DFT results

r2SCAN+rVV10 gives PbSnSb2Te2 (P3m1) a shear modulus μ of 23 GPa and a tensile modulus of 56 GPa.
r2SCAN+U and HSE06 predicts that Cu3NiO(PO4)2 (P21/c) has a frequency of the highest polar LO mode of 1169 cm-1.
r2SCAN+rVV10 gives C6H12ClNO3 (P21) an E above hull of 146 meV per atom, an energy of cohesion of 4.35 eV per atom and a density of 1.54 g/cm3.
r2SCAN gives Sn3NO4F3 (R3) a theoretical band gap of 1.92 eV.
LDA+U predicts that C14H24CoN2O15As4 (C2/c) (cell parameters taken from C14H24CoN2O15P4) has a maximum site-projected spin moment of 2.681 Bohr magnetons.
r2SCAN+rVV10 predicts that Cs3HoSc2Te6 (C2/m) has a nearest-neighbour Sc–Te distance of 2.97 Å, a nearest-neighbour Ho–Te distance of 3.06 Å and a nearest-neighbour Cs–Te distance of 3.71 Å.
r2SCAN+rVV10 gives Ga2Te2S (Cc) an occupation n_4s per Ga atom of 1.1, an occupied Ga 4s band center relative to the valence band maximum of -7.01 eV, an occupation n_4p per Ga atom of 1.8, an occupation n_5s per Te atom of 1.7, an occupied Te 5s band center relative to the valence band maximum of -10.77 eV and an occupation n_5p per Te atom of 4.2.
r2SCAN gives Sr2Ni3PdAs4 (P-4m2) an intensity reflection coefficient at 450 nm of 26 %, an intensity reflection coefficient at 550 nm of 46 %, an intensity reflection coefficient at 633 nm of 59 % and an intensity reflection coefficient at 650 nm of 60 %.
r2SCAN+U gives MnBO3 (P-1) an elastic stiffness C45 of 4.8 GPa, an elastic stiffness C46 of -10.6 GPa and an elastic stiffness C56 of -6.3 GPa.
r2SCAN+rVV10 gives AlInAs2(100) (P-4m2) [zincblende (110)]/PbS(110) (Fm-3m), coincidence cell 2 a work per unit area to separate the interface into two free surfaces of 1.23 J/m^2, a minimum distance across the interface d_min of 2.30 Å and a dipole potential step across the interface of 1.06 eV.
r2SCAN+D3(BJ) predicts that Ti3Pd5 (P4/mmm) has an average DOS within approximately ±0.4 eV of the Fermi level of 0.688 states/eV per atom.
r2SCAN+rVV10 predicts that Tl(IO3)3 (R-3) has an elastic stiffness C11 of 71.0 GPa, an elastic stiffness C12 of 35.5 GPa, an elastic stiffness C13 of 26.5 GPa, an elastic stiffness C33 of 47.2 GPa, an elastic stiffness C44 of 21.9 GPa and an elastic stiffness C14 of -4.8 GPa.
r2SCAN+rVV10 predicts that Fr2UTe4 (I4/mmm) has an average Fr Bader charge of 0.79 e, an average U Bader charge of 1.70 e and an average Te Bader charge of -0.82 e.
PBEsol gives BeGa2SiN4 (I-4) an incompressibility of 208 GPa.
r2SCAN gives Sr3Ga4 (Cmcm) a density of states at the Fermi level of 0.55 per eV per atom.
r2SCAN predicts that CaAgAu2Ga2 (P-3m1) has a DOS at the Fermi level (SOC included) of 0.31 per eV per atom.
r2SCAN+rVV10 with HSE06 band edges gives a S antisite on the Zn site in ordered ZnTe0.8S0.2 (Imm2) (Wyck. 2a, frac. coords. 0 0 0, most defect-favoring growth limit) (remark: further charges may be stable) a midgap formation energy of 2.36 eV.
r2SCAN+U gives ZrVO4 (I41md) a depth of the other spin channel's band edge below the valence band maximum of 1.14 eV and an energy of the other spin channel's band edge above the conduction band minimum of 0.85 eV.
r2SCAN predicts that Ca2Zn3 (Immm) has an ε″ (interband, 3 eV) of 4.3 and an ε″ (interband, 5 eV) of 4.7.
GW (G0W0@r2SCAN) predicts that K2SnAs2S6 (P-3) has a theoretical band gap of 2.24 eV. In experiments on it, the optical gap is 1.89 eV (at an unstated temperature, by diffuse reflectance, on a powder).
r2SCAN+rVV10 with HSE06 band edges gives a CoGe(100) (C2/m) contact on CaPtF6(01-12) (R-3) (remark: this method failed a lab check: a barrier's change between two metals on one substrate) a Schottky barrier to the conduction band of 1.41 eV and a Schottky barrier to the valence band of 3.23 eV.
r2SCAN+rVV10 predicts that ordered Mg0.25Hg0.75Se (I-42m) has a splitting of the top two valence bands of 0.00 eV.
HSE06+BSE predicts that BeZnTe2 (P3m1) (-2.25% biaxial strain in the (0001) plane, other dimensions held) has an index of refraction at 589 nm (excitons included) of 3.108.
r2SCAN predicts that Cs2GaH5 (I4mm) has an electron effective mass in the ab plane of 1.0 m_e and an electron effective mass along [001] of 0.78 m_e.
G0W0 with spin-orbit coupling gives Ba(ClO4)2 (Fddd) a theoretical band gap of 10.00 eV.
r2SCAN+rVV10 predicts that In2MoO6 (P42/mnm) has a density of 6.37 g/cm3, a decomposition energy ΔE_d (compound minus competing phases) of 47 meV per atom and an energy of cohesion of 5.10 eV per atom.
r2SCAN gives TaNbO5 (Cc) (T = 300 K) a lattice thermal conductivity of 2.9 W/mK, a lattice contribution to thermal conductivity in the isotopically pure limit of 2.9 W/mK, a lattice thermal conductivity at a crystallite size of 100 nm of 2.4 W/mK, a thermal diffusivity α (lattice only) of 1.2 mm²/s, a constant-volume heat capacity of 2.39 MJ/(m³ K) and a heat-capacity-weighted anharmonic linewidth (% of frequency) of 3.6.
r2SCAN gives LaY4Ag (P4/mmm) a mean atomic volume of 30.7 Å3/atom.
r2SCAN predicts that LaPdCd (P-62m) (remark: metallic, and in good metals electrons carry most of the heat) has a Pugh's ratio B/G of 3.13, a longitudinal speed of sound of 3.62 km s⁻¹, a transverse speed of sound of 1.71 km s⁻¹, an average speed of sound of 1.93 km s⁻¹, a Debye temperature of 199 K and a minimum lattice thermal conductivity κ_min of 0.47 W/mK.
r2SCAN+U predicts that Mg2VO3 (Fddd) has a shear modulus μ of 124 GPa and a tensile modulus of 300 GPa.
r2SCAN with HSE06 band edges predicts that a Hf monovacancy in RbLiHfS3 (Cmcm) (at the chemical potential limit most favorable to the defect) (remark: further charges may be stable) has an E_f(q = -2, E_F = E_VBM) of 5.25 eV and an E_f(q = -4, E_F = E_VBM) of 7.91 eV.
mBEEF predicts that In3AlAs2P2 (Cmm2) has an enthalpy of formation of -0.40 eV per atom.